When PtGeS (Pca21) is calculated with DFT-r2SCAN, the V/N is 17.1 Å^3/atom. When Ni2CrIn3O6 (C2/m) is calculated with DFT-r2SCAN, the V/N is 12.3 Å^3/atom. When Mg2CaSr2 (P21/m) is calculated with DFT-r2SCAN, the V/N is 39.6 Å^3/atom. When ZnNi2Sc3 (P4/mmm) is calculated with DFT-r2SCAN, the V/N is 16.5 Å^3/atom. When SnAlInO4 (C2/m) is calculated with DFT-r2SCAN, the V/N is 14.1 Å^3/atom. We ran DFT-r2SCAN on Sn8AgCu (C222) and found that its V/N is 24.9 Å^3/atom. We ran DFT-r2SCAN on PdGdKO3 (C2/m) and found that its V/N is 15.1 Å^3/atom. When it is measured, the volume is 15.04 Å³/atom (294 K, diffraction). When Na2PbIn2O6 (C2/m) is calculated with DFT-r2SCAN, the V/N is 13.9 Å^3/atom. When LaFeO3 (Imma) (+0.8% biaxial strain in the (001) plane) is calculated with SevenNet-l3i5 (machine-learned potential), the V/N is 12.7 Å^3/atom. In the lab, unstrained LaFeO3 (Pnma) shows a volume of 12.14 Å³/atom (275 K, diffraction). When Pt5La (P6/mmm) is calculated with DFT-PBEsol, the V/N is 18.2 Å^3/atom. Measurements on it find a volume of 18.42 Å³/atom (diffraction). We ran DFT-r2SCAN on α-nickel diarsenide and found that its V/N is 16.0 Å^3/atom. In experiments on it, the volume is 16.03 Å³/atom (diffraction). When Bi2Sn5Y3 (Cmmm) is calculated with r2SCAN+rVV10, the V/N is 26.9 Å^3/atom.